Al2Te5 (space group C2/c)
functional: r²SCAN+rVV10
barrier to sliding: 1.15 meV/Å²
barrier to sliding, at the harder gap if there are two: 1.15 meV/Å²

Na2UO4 (space group C2/m)
functional: r²SCAN+rVV10
density: 5.22 g/cm³
cohesive energy: 5.57 eV/atom
measured: Na2UO4 (phase not stated): density = 5.51 g/cm³

B1 LiCl
functional: r²SCANh
computed band gap: 8.01 eV
measured: optical gap = 8.6 eV (lowest absorption peak)

V6ZnGa2 (space group P-1)
functional: r2SCAN
resistivity times mean free path along worst axis: 41.6 ×10⁻¹⁶ Ω m²

amorphous TiO2, interstitial H, mean over sites
functional: HSE06
remark: this method missed its lab check; a learned potential made the glass; only 5 of 12 sites gave a value
vertical level above valence band (charge 0 to +1): 2.41 eV
vertical level below conduction band (charge 0 to +1): 1.82 eV

Pd7Pt3Cu2 (space group P2/m)
functional: r2SCAN
mean Bader charge (Pd): 0.01 e
mean Bader charge (Pt): -0.24 e
mean Bader charge (Cu): 0.33 e

Na6TiI8 (space group R-3m)
functional: r²SCAN+U+rVV10
hole mass (in the ab plane): 10 m_e
hole mass (along c): 38 m_e

YNi2B2C (space group I4/mmm)
functional: r2SCAN
shear modulus: 81.6 GPa
Young's modulus: 215 GPa
Poisson ratio: 0.32
density: 6.18 g/cm³
hydrostatic bulk modulus: 194 GPa
universal anisotropy index: 0.38
measured: bulk modulus = 200 GPa (298 K, compression under pressure)

AgBi3O6 (space group Cmc21)
functional: r2SCAN
resistivity times mean free path along worst axis: 411 ×10⁻¹⁶ Ω m²

SrMg5Ni2 (space group Immm)
functional: r2SCAN
quadrupole coupling size (Ni): 1.72 MHz
highest NQR line (Ni): 0.873 MHz

FeCuBi2O6 (space group R3)
functional: LMBJ
remark: not the ground state
largest spin moment on one atom: 1.233 μB

C28H20Br2HgN8O2 (space group P-1)
functional: r²SCAN with spin–orbit coupling
valence spin splitting: 0.00 meV
valence spin splitting coefficient α: 0.00 eV Å
conduction spin splitting: 0.00 meV
conduction spin splitting coefficient α: 0.00 eV Å

Pt3GaO8 (space group R-3m)
functional: r²SCAN+rVV10
mean interband ε2 from 800 to 2500 nm: 3.0

In3SbTe2 (space group P-3m1)
functional: r2SCAN
formation energy: -0.30 eV/atom

Y3Mg4Ni4 (space group Immm)
functional: r2SCAN
volume: 19.4 Å³/atom

Ba2Ni(BO3)2 (space group R-3m)
functional: r²SCAN+U
formation energy: -2.72 eV/atom

BiP (space group P21/m), at 0.5 GPa
functional: BEEF-vdW
density of states within about 0.2 eV of the Fermi level: 0.367 states/eV per atom
mean Fermi velocity: 8.706 10⁵ m/s

BaMn2V2O8 (space group I4_1/acd)
functional: r²SCAN+U
electrons per atom (filled shells, O 2p): 5.0
band centre from the valence band top (filled shells, O 2p): -3.49 eV

Al3B5N5P3 (space group P3m1)
functional: r²SCAN+D3(BJ)
lattice constant a: 2.738 Å
lattice constant c: 25.79 Å
density: 2.955 g/cm³
mean distance to the nearest neighbour: 1.836 Å

V6RuIr (space group Amm2), 193Ir Mössbauer spectrum
functional: r2SCAN
isomer shift against Ir metal (Ir): 2.09 mm/s

BaDy2O4 (space group Pnma)
functional: HSE06
remark: 4f levels left out
computed least direct gap: 4.75 eV

CaPdZn3 (space group Cmcm)
functional: r2SCAN
interband ε2 (3 eV): 7.9
interband ε2 (5 eV): 3.9

CaLaCoNiAl4 (space group P21/m)
functional: r2SCAN
formation energy: -0.47 eV/atom

BiInS (space group C2/m)
functional: HSE06 with spin–orbit coupling
undoped Seebeck coefficient (300 K): -84 μV/K
undoped Seebeck coefficient (600 K): -37 μV/K
undoped Seebeck coefficient (900 K): -20 μV/K